Nb2TaW2 [I4/mmm] by r2SCAN -> calculated band-gap energy 0.00 eV
AsBrCl2 [P1], at p = 6 GPa by r2SCAN+D3(BJ) (remark: without LO-TO splitting) -> highest phonon wavenumber at q = 0 (without LO–TO splitting) 351 cm-1
AsS2Tl [P21/c] by r2SCAN0 -> volume per atom 27.2 Å³ per atom; vs measured: volume = 25.76 Å³/atom (diffraction)
Ba2Sn0.111Zr0.889O4 [I4/mmm], disordered solid solution by HSE06 -> calculated band gap including spin-orbit coupling 4.82 eV, calculated direct gap Eg^dir 5.08 eV
C2GaSTa4 [P-6m2] by r2SCAN -> electric field gradient Vzz at S 5.18 ×10²¹ V/m², EFG asymmetry parameter η at the S site 0.00, absolute value of eQV_zz/h at the sulfur nucleus 8.69 MHz, highest NQR transition frequency for S 4.34 MHz
amorphous Hf62Si38 oxynitride with 50% N by r2SCAN+rVV10 (remark: a learned potential made the glass) -> k_min(300 K) in the Cahill-Pohl model 0.97 W/mK, glass-limit thermal conductivity from Cahill's formula for T ≫ ΘD 1.1 W/mK, longitudinal sound speed cL 5.17 km/s, shear wave speed 2.74 km/s
Al2GeS [I-42d] by r2SCAN -> phononic thermal conductivity κph parallel to the crystallographic a axis at 300 K from the BTE at the r2SCAN level 16.35 W/mK, r2SCAN lattice thermal conductivity κL in the b direction at 300 K from the phonon Boltzmann equation 16.35 W/mK, κL,c(300 K) from DFT (r2SCAN) + phonon BTE 17.40 W/mK, phonon mean free path at 50% cumulative lattice thermal conductivity at 300 K (BTE, r2SCAN) 146.9 nm, r2SCAN-BTE orientationally averaged lattice thermal conductivity at 300 K in the isotopically pure limit 17.46 W/mK, 4ph scattering rate Γ_4ph normalised by the total rate for heat-carrying modes at 300 K (BTE with r2SCAN force constants) 6.9 %
AuRh2Zn3 [Cmmm] by r2SCAN -> nearest-neighbour bond length d(Rh–Zn) 2.58 Å, nearest-neighbour bond length d(Au–Zn) 2.63 Å
Sc6Se3Si2Sn [C2/m] by r2SCAN -> interband ε2 at 3 eV 9.9, interband ε2 at 5 eV 8.1
Br2Cl4PoRb2 [I4/m] by r2SCAN+rVV10 -> electron effective mass 0.73 m₀
Ca2Cu3AuAs4 [P-4m2] by r2SCAN -> occupation n_4p per As atom 4.2, normalized first moment of the occupied As 4p projected density of states about EF -3.69 eV
MoSe4W [P-6m2], fluorine substituting for selenium, 2g site at (0, 0, 0.37), under growth conditions most favorable to the defect by r2SCAN+rVV10 with HSE06 band edges -> ΔHf (EF = E_VBM + Eg/2) 1.67 eV
Pb3SeSn2Te4 (100) surface [I4/mmm], 8.9 Å thick by PET-OMAD-S (machine-learned potential) -> specific surface energy 0.29 J/m^2
Cs4F10Zn3 (001) surface [Cmce], terminated by half a layer of F over Zn by r2SCAN -> filled surface-state level above Ev 0.21 eV, directionally averaged tensile surface stress 0.0 N/m
Ag2Co5Cu [Cmmm] by PBEsol -> calculated band-gap energy 0.00 eV
CaZn2 [Fd-3m] by HSE12s -> density of states within about 0.2 eV of the Fermi energy 0.457 states/eV per atom